Simulation summary

formula, space group, system, expt., theory, result
niobium chromium silicide (NbCrSi), P-62m, on the lattice of NbCrGe, -, DFT (PBEsol), electronic DOS in a window of about ±0.2 eV centered on the Fermi energy 0.559 states/eV per atom
LuMnB2, Pnma, "double counting: fixed, kelvin: 600", -, PBEsol+DMFT at 600 K with a fixed double counting, "proportion of states on the magnetic ions at the poorer edge of the DMFT band gap, defined as 0 if the gap is absent or set by a broad band 0.0 %; average long-lived magnetic moment of the Mn atoms from DMFT 1.0 μB"
In2AlSbAs2, I-4m2, -, -, PET-OMAD-S (machine-learned potential), min. optical phonon freq. at Γ (imag. as negative) 41.19 1/cm
AgSe3I, Pmna, -, volume 28.29 Å³/atom (diffraction), r2SCAN+rVV10, V/N 28.5 Å3/atom
Sc2In4O9, P-3c1, -, -, DFT (r2SCAN), electron effective mass m* 0.33 m₀
Sc-Ni compound ScNi, Pm-3m, -, volume 15.94 Å³/atom (diffraction), DFT (PBEsol), V/N 15.2 Å3/atom
hexagonal titanium diboride, -, -1.5% biaxial strain in the (0001) plane, -, RPBE, ρλ figure of merit for c-axis transport 26.59 10⁻¹⁶ Ω m²; ΔE vs. the undeformed cell 8.307 meV per atom; mean in-plane stress (negative in compression) -10.32 GPa
spinel mercury chromium selenide, -, -, "ordered moment 3 μB (for Cr, 2 K, saturation magnetization per Cr ion), saturation moment per atom 0.771 μB (spinel, 4 K)", DFT (PBE), largest site-resolved magnetic moment 2.85 μB; net magnetization 0.43 T; FM stabilisation energy against the most favourable competing order 19 meV per magnetic atom
BN (boron nitride), P-6m2, -, optical gap 6.04 eV (deep-UV cryogenic micro-photoluminescence of the exciton), GW (G₀W₀@PBE), calculated E_gap 5.96 eV
B4AsN3, P-43m, -, -, DFT (PBEsol), electron effective mass m* 0.31 m₀
SbAs3Se6, Cm, -, -, r2SCAN+rVV10, net magnetization 0.00 μB/atom
AgTe3, Im-3m, -, -, optB86b-vdW, calculated density 7.19 g/cm3; DOS(EF) 0.634 per eV per atom
sodium calcium vanadium oxide (NaCaV2O6), C2/m, -, -, DFT (r2SCAN), calculated density 3.24 g/cm3; E_coh 5.70 eV/atom; DOS(EF) 0.15 per eV per atom
SrFe2OSe2, Pmmn, -, "ordered moment 3.46 μB (for Fe, 10 K, neutron powder diffraction)", DFT (r2SCAN), largest site-resolved magnetic moment 3.11 μB; net magnetization 0.00 T; FM stabilisation energy against the most favourable competing order -69 meV per magnetic atom
Sc-Mn-Ga compound ScMnGa, P-62m, -, -, DFT (r2SCAN), calculated density 5.26 g/cm3; E_coh 3.86 eV/atom; DOS(EF) 0.515 per eV per atom
orthorhombic ZnSnN2, Pna21, -, -, DFT (r2SCAN), high-frequency dielectric constant ε∞ (r2SCAN) 7.52